DFT (r2SCAN) predicts that Ba1 In2 O7 Zn3 (P6<sub>3</sub>mc, No. 186) has a closest Zn–O contact distance of 1.93 Å, a closest In–O contact distance of 2.04 Å and a closest Ba–O contact distance of 2.85 Å.

DFT (r2SCAN) predicts that Ag3 Ge1 Sn4 Sr2 (P-4m2, No. 115) has an average volume per atom of 26 Å3/atom.

rVV10 predicts that Co<sub>2</sub>B (dicobalt boride) (I4/mcm, No. 140) has a spin moment at the Co site of 1.04 μB. In the lab, it shows an ordered moment of 0.81 μB (single crystal, for Co, magnetometry).

r2SCAN+rVV10 with HSE06 band edges gives an orthorhombic MoP<sub>2</sub> (111)/rhombohedral RbLaSe<sub>2</sub> (0001) Schottky contact (remark: this method failed a lab check: a barrier's change between two metals on one substrate) an n-type SBH of 2.72 eV and a p-type SBH of 0.15 eV.

DFT (r2SCAN) gives C1 N1 Nb1 Ti1 (R3m, No. 160) (at a pressure of 7.5 GPa) (remark: without LO-TO splitting) a highest-frequency Γ mode without LO–TO splitting of 683 cm⁻¹.

hybrid DFT (HSE06) gives a (0 1 0)-oriented Ag1 In1 S1 Se1 surface (Cc, No. 9) (Ag-terminated, with InSeS beneath, from the bulk band edges) a surface EA of 4.9 eV.

r2SCAN+rVV10 gives RbBa2NpS5 (Immm) an enthalpy of formation of -1.9 eV atom⁻¹.

r2SCAN+rVV10 predicts that BaCO<sub>3</sub> (barium carbonate) (R3m, No. 160) (biaxial ε<sub>∥</sub> = -1%, (0001) plane) (remark: doubtful: it relaxed to a cell whose proportions differ from the given one's by over 8%) has a strain energy E<sub>s</sub> of 0.830 meV atom⁻¹ and a mean in-plane stress σ<sub>∥</sub> (positive = tensile) of -0.949 GPa.

hybrid DFT (HSE06) gives Au2 P2 Se6 (C2/m, No. 12) a theoretical fundamental gap including spin–orbit effects of 0.00 eV.

DFT (r2SCAN) gives Au4 Ba2 Sn1 Zn3 (P-4m2, No. 115) an abs. cross section per particle volume (small sphere in water, 400–700 nm) of 21 μm²/μm³ and an abs. cross section per particle volume (small sphere in water, 700–1350 nm) of 4.7 μm²/μm³.

r2SCAN+rVV10 predicts that O4 Sn1 Ti1 (Cmm2, No. 35) has a modulus of rigidity (G) of 102 GPa and a tensile modulus of 261 GPa.

DFT (r2SCAN) gives Hf6 N8 Sc1 (Fm-3m, No. 225) a modulus of rigidity (G) of 186 GPa and a tensile modulus of 449 GPa.

DFT (r2SCAN) gives Ag2 Au1 Sn2 (P3m1, No. 156) an average volume per atom of 22 Å3/atom.

DFT (r2SCAN) gives Ba1 Cu1 O6 Te2 (C2/c, No. 15) a C44 of 34.0 GPa, a C55 of 22.6 GPa, a C66 of 12.0 GPa, a C15 of -9.9 GPa, a C25 of -4.6 GPa and a C35 of -11.7 GPa.

DFT (r2SCAN) predicts that P2 Pt1 S3 Sc6 (C2/m, No. 12) has an average Sc Bader charge of 1.68 e, an average Pt Bader charge of -1.88 e, an average P Bader charge of -1.84 e and an average S Bader charge of -1.51 e.

DFT (r2SCAN) predicts that GaAl5PAs5 (P3m1) (-2.4% biaxial strain in the (0001) plane) (remark: without LO-TO splitting) has a highest-frequency Γ mode without LO–TO splitting of 455 cm⁻¹.

r2SCAN+rVV10 gives Ba2 Br8 Pu1 Rb1 (Pmmm, No. 47) a N<sub>V</sub> (300 K) of 4.1e+20 cm⁻³, an E(VB) − E(VB−1) in the spin channel of the valence-band maximum of 0.20 eV and an E<sub>VBM</sub> − E<sub>VBM</sub>(opposite spin) of 0.66 eV.

DFT (r2SCAN) gives the 121Sb Mössbauer effect in Ag3 Sb1 Se3 (P2<sub>1</sub>/c, No. 14) an isomer shift at Sb nuclei (InSb standard) of -4.37 mm/s, a signed quadrupole coupling constant (QCC) of Sb of 9.48 mm/s, a Sb-site V<sub>zz</sub> of -21.6 ×10²¹ V/m² and a Sb-site field-gradient asymmetry parameter of 0.26.

r2SCAN+rVV10 predicts that Ge5 Sb1 Te7 (Cm, No. 8) has an average Ge Bader charge of 0.40 e, an average Sb Bader charge of 0.55 e and an average Te Bader charge of -0.37 e.

r2SCAN+U shifted to the HSE06 gap gives Mo3 O8 Zn2 (P6<sub>3</sub>mc, No. 186) a long-wavelength refractive index of 2.61, a clamped-ion dielectric permittivity ε(∞) of 6.81, a RI at 589 nm of 2.80, a birefringence in the long-wavelength limit of 0.506, a birefringence Δn at 589 nm of 0.660 and an Abbe number of 9.2.

r2SCAN+rVV10 gives Rb2Ac2HfSe6 (C2/m) an average Bader volume per Rb atom of 30.0 Å³, an average Bader volume per Ac atom of 26.0 Å³, an average Bader volume per Hf atom of 13.7 Å³ and an average Bader volume per Se atom of 40.7 Å³.

DFT (r2SCAN) gives C15 ScAl<sub>2</sub> (Fd-3m, No. 227) a mean energy for a set of vacant lattice sites of 1.81 eV.

DFT (r2SCAN) predicts that H1 N1 Pa2 Se2 (Ibam, No. 72) has a Pa spin moment magnitude (with SOC) of 0.59 μB and a total spin moment (SOC included) of 1.75 μB per formula unit.

r2SCAN+rVV10 gives Au2 Bi4 Ni1 (R-3m, No. 166) a L* of 87, a redness (a*) of 0.00, a CIE b* of 0.00 and a C* (CIELAB color) of 0.00.